Simulation summary

Cl4 La1 Ra1 [C2/c] by r2SCAN+rVV10 => Bader volume averaged over Ra sites 30.4 Å^3, Bader volume averaged over La sites 21.9 Å^3, Bader volume averaged over Cl sites 31.5 Å^3
Al3BNP3 [Cm], -1% biaxial strain in the (010) plane by mBEEF => threshold energy for strong absorption (10 per micrometer) 3.015 eV, optical reflectance for 589 nm light 26.88 %, 589 nm refractive index 3.150, k (589 nm) 0.100, 193 nm refractive index 2.206, k (193 nm) 2.720
DyCu4Al8 [I4/mmm] by r²SCAN => plasma frequency 4.44 eV, Fermi velocity v$_F$ (rms) 6.77 ×10⁵ m/s, ρ$_{0λ}$ product 17.6 ×10⁻¹⁶ Ω m², minimum plasma energy ħω_p 4.38 eV, ω$_p$,max 4.56 eV, resistivity scaling figure of merit ρλ for the best axis 16.6 ×10⁻¹⁶ Ω m²
Pb2OsO5(OH) [Cm] by r²SCAN => average on-site plus induced spin moment μ$_s$ per Os 0.90 Bohr magnetons
In1 O6 V2 [Cm] by HSE06 (remark: the magnetic order is undecided) => largest site-resolved magnetic moment 0.69 Bohr magnetons, saturation magnetisation μ_0M_s 0.09 T, E(lowest non-FM order) − E(FM) 0.0 meV per magnetic atom
hexagonal Sr(10$\bar{1}$0) deposited on monoclinic Pd$_5$B$_2$(201), lattice match 3 by r2SCAN+rVV10 => W$_{sep}$ 2.45 J/m^2, shortest interfacial contact distance 2.81 Å, work function of the film minus that of the substrate -2.02 eV
Ho3CuSiS7 [P63] by r2SCAN shifted to the HSE06 gap => static refractive index n(0) 2.57, clamped-ion dielectric permittivity ε(∞) 6.61, 589 nm refractive index 2.71, birefringence in the long-wavelength limit 0.068, birefringence Δn at 589 nm 0.089, Abbe coefficient 14
Cu2 Nb3 Ti2(001) surface [I4/mmm] by r²SCAN => γ$_{surf}$ 2.1 J/m^2
Sb2 Sr1 [Pnma] by r2SCAN+rVV10 => plasma frequency 1.07 eV, Fermi velocity v$_F$ (rms) 3.33 ×10⁵ m/s, ρ$_{0λ}$ product 153 ×10⁻¹⁶ Ω m², minimum plasma energy ħω_p 0.73 eV, ω$_p$,max 1.45 eV, resistivity scaling figure of merit ρλ for the best axis 94.2 ×10⁻¹⁶ Ω m²
Br6 Hg1 K1 Mn1 [P$\bar{3}$1c] by r2SCAN+U+rVV10 => calculated E$_g$ (insulating spin channel) 2.75 eV
Cd1 S1 [P6$_3$mc] by HSE06 => calculated band-gap energy 2.2 eV [measured: Cd1 S1 (zincblende, F-43m): band gap 2.4 eV (300 K, direct)]
Bi1 Sc1 Zr1 [P4/nmm] by PBEsol with spin–orbit coupling => electron-phonon coupling parameter λ$_{ep}$ 0.47, Σλ_ν/λ for the three lowest phonon branches (ν = 1–3) 37 %, superconducting T$_c$ 0.56 K, T$_c$ (anisotropic) 0.64 K, McMillan superconducting critical temperature 0.70 K, Allen–Dynes T$_c$ 0.72 K
La4 O8 Si1 [Pnma], oxygen-site fluorine, Wyckoff position 8d at (0.0, 0.51, 0.26) by r2SCAN with HSE06 band edges => photoluminescence linewidth at 300 K for recombination of a valence-band hole with the defect in charge state 0 0.60 eV
Al1 Cr4 Ti1 [F$\bar{4}$3m] by r²SCAN => reflectivity (450 nm) 57 %, reflectivity (550 nm) 67 %, reflectivity (633 nm) 64 %, reflectivity (650 nm) 65 %
amorphous Ge$_{13}$Te$_{11}$Se$_{27}$S$_{49}$ by r2SCAN with HSE06's shift (remark: a learned potential made the glass) => n (λ = 1550 nm) 2.467
Ge1 V1 [P2$_1$3] by r²SCAN => V/N 14 Å³/atom
B1 MgS, hole carriers by HSE06 with spin–orbit coupling => maximum PF/τ at 300 K 23 ×10¹⁰ W/(m K² s), maximum PF/τ at 600 K 64 ×10¹⁰ W/(m K² s), maximum PF/τ at 900 K 110 ×10¹⁰ W/(m K² s)
ordered W$_{0.25}$Mo$_{0.75}$Te$_{0.5}$Se$_{1.5}$ [P$\bar{6}$m2] by r2SCAN+rVV10 => C$_{11}$ 175 GPa, C$_{12}$ 39.9 GPa, C$_{13}$ 11.5 GPa, C$_{33}$ 47.7 GPa, C$_{44}$ 16.2 GPa
Ca5YGa6 [Immm] by r²SCAN => bulk elastic modulus 45 GPa
Cu2HgO4 [I41/a] by HSE06 => calculated band-gap energy 1.6 eV
amorphous Si$_{75}$C$_{25}$ (at.%, ρ = 2.384 g/cm³) by r2SCAN+rVV10 (remark: a learned potential made the glass) => harmonic c$_V$ at 100 K 0.248 kJ/(kg K), harmonic c$_V$ at 150 K 0.423 kJ/(kg K), harmonic c$_V$ at 200 K 0.562 kJ/(kg K), harmonic c$_V$ at 250 K 0.667 kJ/(kg K), harmonic c$_V$ at 300 K 0.745 kJ/(kg K), harmonic c$_V$ at 400 K 0.846 kJ/(kg K)
In4SiS4 [Cc] by r2SCAN+rVV10 => electric field gradient (EFG) V$_{zz}$ at silicon nuclei -0.62 ×10²¹ V/m², EFG asymmetry parameter η at the Si site 0.43
amorphous Sb$_{56}$Te$_{29}$Se$_{15}$ by r2SCAN+rVV10 (remark: a learned potential made the glass) => mass density 5.829 g/cm3, Young's modulus (Y) 23.801 GPa, average coordination number Z 2.670, mean bond distance 2.837 Å, formation energy per atom -0.004 eV per atom
ordered Zr$_{0.5}$Ti$_{0.5}$F$_3$ [R$\bar{3}$m] by r2SCAN+U => magnitude of the Ti quadrupole coupling constant 32.6 MHz, max. NQR freq. (Ti) 6.97 MHz, electric field gradient (EFG) V$_{zz}$ at fluorine nuclei 5.72 ×10²¹ V/m², EFG asymmetry parameter η at the F site 0.12
Pt3 Si1 [C2/m] by r²SCAN => averaged Pt self-IFC 174 N/m, averaged Si self-IFC 165 N/m
Co1 I4 K1 Tl1 [P2$_1$/m] by r2SCAN+U+rVV10 => V/N 39 Å³/atom
gamma-Ni$_{31}$Si$_{12}$ by r²SCAN => ΔH$_f$ -0.5 eV per atom [measured: formation enthalpy -1850 kJ/mol, or -0.4459 eV/atom]
Pd4 Pt1 Ta2 [C2/m] by r²SCAN => C$_{46}$ 6.7 GPa
Fe4 Ga1 [I4/m] by r²SCAN => Fe atomic magnetic moment μ(Fe) 2.74 Bohr magnetons, Ga atomic magnetic moment μ(Ga) -0.10 Bohr magnetons
Mg1 Sn1 Zr6 [P$\bar{6}$m2] by r²SCAN => closest Zr–Zr contact distance 3.10 Å, NN Zr–Sn separation 3.14 Å, NN Mg–Zr separation 3.16 Å
rutile (TiO$_2$) by r²SCAN => electric field gradient (EFG) V$_{zz}$ at titanium nuclei -2.24 ×10²¹ V/m², EFG asymmetry parameter η at the Ti site 0.34, magnitude of the Ti quadrupole coupling constant 13.4 MHz, max. NQR freq. (Ti) 2.84 MHz, electric field gradient (EFG) V$_{zz}$ at oxygen nuclei -2.60 ×10²¹ V/m², EFG asymmetry parameter η at the O site 0.93 [measured: field gradient asymmetry 0.19 (for Ti, at room temperature, by nuclear magnetic resonance, on a powder), quadrupole coupling 13.8 MHz (for Ti, for ⁴⁹Ti, at room temperature, by nuclear magnetic resonance, on a powder)]
Au1 In2 Pd2 [Cmc2$_1$] by r²SCAN => C$_{11}$ 182 GPa, C$_{12}$ 93.3 GPa, C$_{13}$ 122 GPa, C$_{22}$ 154 GPa, C$_{23}$ 87.2 GPa, C$_{33}$ 150 GPa